[r2SCAN+rVV10] Ni3 Rb2 Se4 (Fddd): density = 5.10 g/cm³, energy above competing phases = -48 meV/atom, cohesive energy = 3.77 eV/atom
[HSE06] Th2PON (P3m1): energy of formation = -2.47 eV/atom
[PBEsol] Ag1 Al1 (P3m1) (remark: doubtful): density of states within about 0.2 eV of the Fermi level = 0.306 states/eV per atom, mean Fermi velocity = 7.234 10⁵ m/s
[PBE] Ge1 Y1 Zn1 (P6̄2m): volume = 20.3 Å³/atom
[r2SCAN] In4 Ir2 Th5 (Pbam): volume = 26.4 Å³/atom
[r2SCAN+rVV10] F24 In9 Ta4 (P1̄): volume = 17.3 Å³/atom
[PBE] merenskyite (PdTe₂), -3% uniaxial strain along [11-20]: density of states within about 0.2 eV of the Fermi level = 0.488 states/eV per atom, mean Fermi velocity = 6.573 10⁵ m/s, energy relative to the unstrained cell = 4.825 meV/atom, uniaxial stress, positive in tension = -2.015 GPa
[r2SCAN] I4 Tl1 Y1 (P1̄): volume = 45.0 Å³/atom
[r2SCAN] Cl2 H1 Rb4 (R3̄m): width of the clear window above the lowest plasmon = 3.20 eV, width of the hyperbolic range of photon energy = 1.03 eV, chroma C* = 55, lightness L* = 47, redness a* = 1, yellowness b* = 55
[PBEsol] C1 Ge3 Ta5 (P6₃/mcm): calculated band gap = 0.00 eV
[HSE06] Br4 Pt1 (I4̄3m): calculated band gap = 1.80 eV
[rev-vdW-DF2] Bi2 Hg1 Te4 (R3̄m): density = 8.16 g/cm³, energy above competing phases = 23 meV/atom, states at Fermi level = 0.04 per eV per atom
[r2SCAN] Na1 O6 Os1 Rh2 (C2/m): energy of formation = -1.10 eV/atom
[HSE06@PBE] Ge3Si5 (P-4m2): calculated smallest direct gap = 1.165 eV
[PET-OMAD-S (machine-learned potential)] TiSiC2 (P-4m2), on the lattice of GeSiC2 (remark: without LO-TO splitting): top optical phonon = 786 cm-1
[r2SCAN+U] Cd1 F7 Ni2 (C2/c): lead of parallel spins over the best other order = -12 meV per magnetic atom
[r2SCAN] Cs1 Nb1 O6 W1 (Ima2): energy of formation = -2.65 eV/atom
[r2SCAN] F9 Sc1 Sn3 (R3̄): electronic permittivity = 2.95
[r2SCAN+rVV10] Cl4 Na1 Y1 (P1̄): density = 2.88 g/cm³, energy above competing phases = -4 meV/atom, cohesive energy = 4.31 eV/atom
[r2SCAN] Ba3Ca3Sb4 (Pmc21): net moment = 0.00 μB/atom
[PBE] Ge5 La2 Rh3 (Ibam), compare: mixture: volume in PBE = 19.17 Å³ per atom, formation energy in PBE = -0.837 eV per atom
[PBE] Cr3 Hf2 O12 Ta2 (C2/m): density = 7.67 g/cm³, cohesive energy = 6.70 eV/atom
[HSE06] Ag3 Na3 P2 (R3̄m): calculated least direct gap = 1.05 eV
[AM05] rutile-type MgH₂: volume = 10.3 Å³/atom; vs experiment: volume = 10.27 Å³/atom (diffraction)